First-principles data

Within r²SCAN+rVV10 shifted to the HSE06 gap, CsBiHgCl6 [P312] is found to have an absorption threshold for vertical transitions at α = 1 μm⁻¹ of 4.37 eV, a calculated blueshift of the absorption onset from the bandgap of 0.26 eV, an absorption threshold for vertical transitions at α = 10 μm⁻¹ of 5.24 eV, a coefficient of direct absorption for 589 nm light of 0.00 per μm and an ideal PCE at 0.5 μm absorber thickness (direct transitions only) of 0.0 %.
Within r²SCAN+U, NiTaO4 [I41md, tetragonal] (at 300 K) is found to have a cubic anharmonicity of the forces at classical thermal amplitudes as a percentage of the harmonic term of 16, a Γ_4ph as a percentage of Γ_total for heat-carrying phonons of 7 and a tunnelling contribution as a percentage of thermal conductivity of 5.
Zr on Sc's site in zircon-type ScPO4 [I41/amd] was studied in r²SCAN with HSE06 band edges (remark: further charges may be stable), where its ZPL position for hole capture by a center of charge 0 equals 5.55 eV, its reorganisation energy λ for hole capture by a centre of charge 0 equals 0.66 eV, its avg. phonon energy (h⁺ capture at q = 0) equals 103 meV, its Huang–Rhys factor S (lower bound, hole capture, q = 0) equals 6.4 and its PL peak position for radiative hole capture by the 0 charge state equals 4.89 eV.
Within r²SCAN+rVV10, α-germanium(II) selenide [Pnma, orthorhombic] (+1.5% biaxial strain in the (001) plane) is found to have an a of 11.17 Å, a b-axis length of 3.863 Å, a cell length c of 4.452 Å, a crystallographic density Dx of 5.241 g cm⁻³, an average distance from each atom to its closest neighbor of 2.553 Å and a distance from selenium to the closest atom in its first coordination shell of 2.553 Å. In the lab, GeSe (orthorhombic Pnma) shows a = 10.828, b = 3.834, c = 4.382 Å (300 K, Pnma setting, powder XRD, on the paper's own axes). In the lab, unstrained GeSe (orthorhombic, Pnma) shows a density of 5.52 g/cm³.